Calculated properties

Within GW (G₀W₀@r²SCAN), epsilon-Bi2O3 is found to have a calculated smallest valence-to-conduction band separation at the same k-point of 3.63 eV, a quasi-particle pole strength at the valence band top of 0.76, a Z_CBM of 0.81, a calculated band-gap energy (incl. SOC) of 3.54 eV and a calculated minimum direct band gap with spin-orbit coupling of 3.54 eV. When Bi2O3 (α, monoclinic, P21/c) is measured, the band gap is 2.8 eV. When Bi2O3 (β, tetragonal, P-421c) is measured, the band gap is 2.58 eV. MgInGaTe4 (space group I-4) was studied in DFT-HSE06, where its calculated smallest valence-to-conduction band separation at the same k-point equals 2.13 eV. Si3BAs5 (space group No. 12) was studied in DFT-HSE06, where its calculated smallest valence-to-conduction band separation at the same k-point equals 1.03 eV. Within DFT-HSE06, RhIrSe3 (space group No. 155) is found to have a calculated smallest valence-to-conduction band separation at the same k-point of 1.00 eV. Within DFT-HSE06, CoSb2O6 (space group No. 162) is found to have a calculated smallest valence-to-conduction band separation at the same k-point of 3.24 eV and a calculated band-gap energy (incl. SOC) of 3.16 eV. Experiment gives CoSb2O6 (P42/mnm) an optical gap of 1.82 eV (powder, UV-visible spectroscopy). Within DFT-HSE06, K3Pb2PaS6 (space group No. 12) is found to have a calculated smallest valence-to-conduction band separation at the same k-point of 2.76 eV, a calculated band-gap energy (incl. SOC) of 2.56 eV and a calculated minimum direct band gap with spin-orbit coupling of 2.64 eV. Within PBE+D3, γ-CuBr (space group No. 216) is found to have a calculated smallest valence-to-conduction band separation at the same k-point of 0.51 eV. In experiments on CuBr (F-43m), the band gap is 2.94 eV (cubic, 293 K). Within r²SCANh, La3SbN2 (space group Pmmn) is found to have a calculated smallest valence-to-conduction band separation at the same k-point of 0.47 eV, a crystal density of 6.38 g/cc and an energy above the convex hull of competing phases of 16 meV/atom. Within B3LYP, TbFeO3 (space group No. 62) (remark: 4f levels left out) is found to have a calculated smallest valence-to-conduction band separation at the same k-point of 3.53 eV. BiMnRhO6 (space group No. 102) was studied in DFT-HSE06, where its calculated smallest valence-to-conduction band separation at the same k-point equals 0.61 eV. K2ReBr4Cl2 (space group No. 12) was studied in DFT-HSE06, where its calculated smallest valence-to-conduction band separation at the same k-point equals 2.81 eV. Within SCAN, alpha-SnO (space group No. 129) is found to have a calculated smallest valence-to-conduction band separation at the same k-point of 2.32 eV. In experiments on it, the smallest direct gap is 2.5 eV.